DFT results

| Formula | Space group | Method | Hull distance [meV atom⁻¹] | Cohesive energy E_c [eV per atom] | DOS at the Fermi level [per eV per atom] | Band-structure Sommerfeld coefficient γ_band [mJ/(mol K²)] | Crystallographic density D_x [g/cc] | experiment |
|---|---|---|---|---|---|---|---|---|
| monoclinic Ag₂NiO₂ | C2/m, No. 12 | r2SCAN meta-GGA | 34 | 3.82 | 0.32 | 3.80 | 8.53 | Sommerfeld coefficient 18.8 mJ/(mol K²) (below 11 K, by heat-relaxation calorimetry, on a powder) |
| orthorhombic LaPd₂P | Cmcm, No. 63 | r2SCAN meta-GGA | 122 | 4.91 | 0.66 | 6.24 | 8.08 | - |